Calculated properties

- Y2Ru4IrB4 (space group Fmmm): DFT-r2SCAN NN Ru–B separation 2.10 Å, NN Ir–B separation 2.18 Å, NN Y–Ru separation 3.02 Å
- Y4ScS7 (space group Cm): DFT-r2SCAN yttrium 4d occupation number per atom 1.8, scandium 3d occupation number per atom 1.7, sulfur 3p occupation number per atom 4.8, DOS-weighted average of E − EF over occupied S 3p states -4.40 eV
- scheelite-type PbWO4 (space group I41/a): DFT-HSE06 bulk modulus 70 GPa [experiment: bulk modulus = 66 GPa (powder, equation of state fitted to measured pressure-volume data)]
- P63/mmc Ti(10-11) on F-43m BeTe(110): r2SCAN+rVV10 shortest interatomic distance across the interface 2.42 Å, interfacial dipole energy 0.0339 eV
- AsTe16Se7O56 (space group Cm): HSE06+D3 volume per atom 15 Å3/atom
- Tl2ScNpS4 (space group P2/m): r2SCAN+rVV10 Vzz(Sc) 0.91 ×10²¹ V/m², asymmetry parameter η of the Sc EFG tensor 0.41, Sc NQCC (absolute value) 4.84 MHz, Sc NQR frequency ν_NQR (highest line) 1.02 MHz
- SrNiO3 (space group Pm-3m): r2SCAN+U volume per atom 11 Å3/atom
- LaYSeP (space group R3m): HSE12s calculated band-gap energy 0.0 eV